Calculated properties

* Al4As3N (P-43m, no. 215): DFT-PBEsol coefficient of linear expansion at 300 K averaged over the three principal axes 3.998 ppm/K, Grüneisen parameter at 300 K 0.586, isobaric heat capacity at 300 K 169.28 J/(mol K), entropy at 298.15 K 196.40 J/(mol K)
* rhombohedral Bi (R-3m): PET-OMAD-S (machine-learned potential) coefficient of linear expansion at 300 K averaged over the three principal axes 10.80 ppm/K, Grüneisen parameter at 300 K 0.911, isobaric heat capacity at 300 K 24.89 J/(mol K), entropy at 298.15 K 54.98 J/(mol K) [experiment: linear thermal expansion coefficient = 13 10⁻⁶/K (at STP), Grüneisen parameter = 1.11 (298 K), heat capacity = 25.5 J/(mol K) (near room temperature), standard entropy = 56.7 J/(mol K) (298 K)]
* LiF (Fm-3m): PET-OMAD-S (machine-learned potential) coefficient of linear expansion at 300 K averaged over the three principal axes 33.05 ppm/K, Grüneisen parameter at 300 K 1.869, isobaric heat capacity at 300 K 42.90 J/(mol K), entropy at 298.15 K 35.88 J/(mol K) [experiment: linear thermal expansion coefficient = 32.9 10⁻⁶/K (283 K), Grüneisen parameter = 1.58 (NaCl structure, high-temperature limit), heat capacity = 42 J/(mol K) (single crystal, at 273 or 293 K), standard entropy = 8.523 cal/(mol K) (rock-salt)]
* Ru2RhAl3 (P-3m1): DFT-PBEsol coefficient of linear expansion at 300 K averaged over the three principal axes 7.833 ppm/K, Grüneisen parameter at 300 K 1.808, isobaric heat capacity at 300 K 136.38 J/(mol K), entropy at 298.15 K 149.52 J/(mol K)
* cubic InP (F-43m, no. 216), at 4 gigapascals: DFT-PBEsol coefficient of linear expansion at 300 K averaged over the three principal axes 1.965 ppm/K, Grüneisen parameter at 300 K 0.325, isobaric heat capacity at 300 K 44.62 J/(mol K), entropy at 298.15 K 63.50 J/(mol K) [experiment: InP (F-43m) at ambient pressure: Grüneisen parameter = 0.6 (high-temperature value, thermal expansion), standard entropy = 59.8 J/(mol K) (298.15 K, evaluated compilation); InP (cubic, F-43m) at ambient pressure: heat capacity = 45.44 J/(mol K); InP (zincblende, F-43m) at ambient pressure: linear thermal expansion coefficient = 4.5 10⁻⁶/K (298 K)]
* diamond-cubic Ge, at 4.5 gigapascals: PET-OMAD-S (machine-learned potential) coefficient of linear expansion at 300 K averaged over the three principal axes 3.594 ppm/K, Grüneisen parameter at 300 K 0.511, isobaric heat capacity at 300 K 22.95 J/(mol K), entropy at 298.15 K 32.02 J/(mol K) [experiment: Ge (Fd-3m) at ambient pressure: Grüneisen parameter = 0.785 (295 K, from compiled thermal expansion); Ge (cubic, Fd-3m) at ambient pressure: standard entropy = 31 J/(mol K); Ge (diamond cubic, Fd-3m) at ambient pressure: linear thermal expansion coefficient = 5.7 10⁻⁶/K (298 K); Ge (diamond structure, Fd-3m) at ambient pressure: heat capacity = 23.347 J/(mol K) (298.15 K)]
* fcc Ir (Fm-3m, no. 225): PET-OMAD-S (machine-learned potential) coefficient of linear expansion at 300 K averaged over the three principal axes 6.919 ppm/K, Grüneisen parameter at 300 K 2.833, isobaric heat capacity at 300 K 24.31 J/(mol K), entropy at 298.15 K 34.22 J/(mol K) [experiment: linear thermal expansion coefficient = 6.5 10⁻⁶/K (fcc, 293 to 373 K), Grüneisen parameter = 1.97, heat capacity = 25.8 J/(mol K) (273 to 373 K), standard entropy = 35.48 J/(mol K) (fcc, 298.15 K)]
* rock-salt CaO (Fm-3m): PET-OMAD-S (machine-learned potential) coefficient of linear expansion at 300 K averaged over the three principal axes 12.01 ppm/K, Grüneisen parameter at 300 K 1.525, isobaric heat capacity at 300 K 43.10 J/(mol K), entropy at 298.15 K 41.22 J/(mol K) [experiment: linear thermal expansion coefficient = 12.6 10⁻⁶/K (cubic), Grüneisen parameter = 1.19, heat capacity = 42.2 J/(mol K) (291 K), standard entropy = 9.5 cal/(mol K) (cubic)]
* rock-salt CsF (Fm-3m), at 1 GPa: PET-OMAD-S (machine-learned potential) coefficient of linear expansion at 300 K averaged over the three principal axes 28.88 ppm/K, Grüneisen parameter at 300 K 1.622, isobaric heat capacity at 300 K 50.50 J/(mol K), entropy at 298.15 K 90.98 J/(mol K) [experiment: CsF (Fm-3m) at ambient pressure: Grüneisen parameter = 1.49 (298.15 K, thermodynamic), heat capacity = 51.09 J/(mol K) (298 K), standard entropy = 88.28 J/(mol K) (298 K); CsF (NaCl structure, Fm-3m) at ambient pressure: linear thermal expansion coefficient = 33.6 10⁻⁶/K (250 K)]
* Y2CdHg (P4/mmm, no. 123): PET-OMAD-S (machine-learned potential) coefficient of linear expansion at 300 K averaged over the three principal axes 15.66 ppm/K, Grüneisen parameter at 300 K 1.808, isobaric heat capacity at 300 K 100.44 J/(mol K), entropy at 298.15 K 191.32 J/(mol K)
* Co3RuAl4 (Im-3m, no. 229): DFT-PBEsol coefficient of linear expansion at 300 K averaged over the three principal axes 8.567 ppm/K, Grüneisen parameter at 300 K 1.681, isobaric heat capacity at 300 K 176.56 J/(mol K), entropy at 298.15 K 175.44 J/(mol K)
* B1 CdO: PET-OMAD-S (machine-learned potential) coefficient of linear expansion at 300 K averaged over the three principal axes 12.96 ppm/K, Grüneisen parameter at 300 K 1.878, isobaric heat capacity at 300 K 45.72 J/(mol K), entropy at 298.15 K 57.68 J/(mol K) [experiment: linear thermal expansion coefficient = 13.2 10⁻⁶/K (293 K), heat capacity = 43.43 J/(mol K), standard entropy = 54.8 J/(mol K) (298.15 K, evaluated compilation)]